Simulation summary

According to r2SCAN, orthorhombic tungsten monoboride (WB) has an average atomic volume at room temperature of 10.43 Å³/atom, a mass density at room temperature of 15.49 g/cm³, a B_static of 358 GPa, a volumetric elastic modulus at 0 K of 352 GPa, a volumetric elastic modulus at room temperature of 348 GPa and a heat capacity at constant pressure (T = 300 K) of 38.6 J/(mol K). In experiments on it, the density is 15.73 g/cm³ (orthorhombic high-temperature form). In experiments on WB (I41/amd), the volume is 10.27 Å³/atom (diffraction). In experiments on WB (I41/amd), the bulk modulus is 381 GPa (powder, radial X-ray diffraction in a diamond anvil cell to 36 GPa) and the heat capacity is 33.52 J/(mol K) (298.16 K). At the r2SCAN, quasi-harmonic to first order, at constant pressure, with the electrons' part, if any level, MgNi (Pm-3m) shows a r2SCAN isobaric heat capacity at room temperature of 46.8 J/(mol K). According to r2SCAN, Sc3FeAl3Si2 (P-62m) has an energy above the hull (EAH) of 0.0 meV/atom, a cohesive energy per atom of 4.75 eV atom⁻¹, an electronic density of states at the Fermi level N(EF) of 0.24 per eV per atom, a bare Sommerfeld coefficient of 5.04 mJ/(mol K²) and a volumetric mass density of 3.64 g/cm³. At the r2SCAN+rVV10 level, KEuHgSe3 (Cmcm) shows an energy above the hull (EAH) of 40 meV/atom, a cohesive energy per atom of 3.29 eV atom⁻¹, an electronic density of states at the Fermi level N(EF) of 0.50 per eV per atom, a bare Sommerfeld coefficient of 7.02 mJ/(mol K²), a volumetric mass density of 6.03 g/cm³ and a heat of formation with spin-orbit effects included of -1.279 eV atom⁻¹. At the r2SCAN level, NbMnFe4 (F-43m) shows an energy above the hull (EAH) of 0.0 meV/atom, a cohesive energy per atom of 4.81 eV atom⁻¹, an electronic density of states at the Fermi level N(EF) of 0.43 per eV per atom, a bare Sommerfeld coefficient of 6.00 mJ/(mol K²) and a volumetric mass density of 7.81 g/cm³. At the r2SCAN, quasi-harmonic to first order, at constant pressure, with the electrons' part, if any level, lanthanum hafnium oxide pyrochlore (La2Hf2O7) shows a r2SCAN isobaric heat capacity at room temperature of 227 J/(mol K). When it is measured, the heat capacity is 229.4 J/(mol K) (298.15 K, adiabatic calorimetry). At the r2SCAN level, ordered Hf0.5Zr0.5Ir (Cmcm) shows an energy above the hull (EAH) of 49 meV/atom, a cohesive energy per atom of 7.56 eV atom⁻¹, an electronic density of states at the Fermi level N(EF) of 0.31 per eV per atom, a bare Sommerfeld coefficient of 1.46 mJ/(mol K²), a volumetric mass density of 15.01 g/cm³ and a heat of formation with spin-orbit effects included of -0.974 eV atom⁻¹. According to r2SCAN, BaAg2 (P6/mmm) has an energy above the hull (EAH) of 0.0 meV/atom, a cohesive energy per atom of 2.88 eV atom⁻¹, an electronic density of states at the Fermi level N(EF) of 0.34 per eV per atom, a bare Sommerfeld coefficient of 2.37 mJ/(mol K²) and a volumetric mass density of 6.57 g/cm³.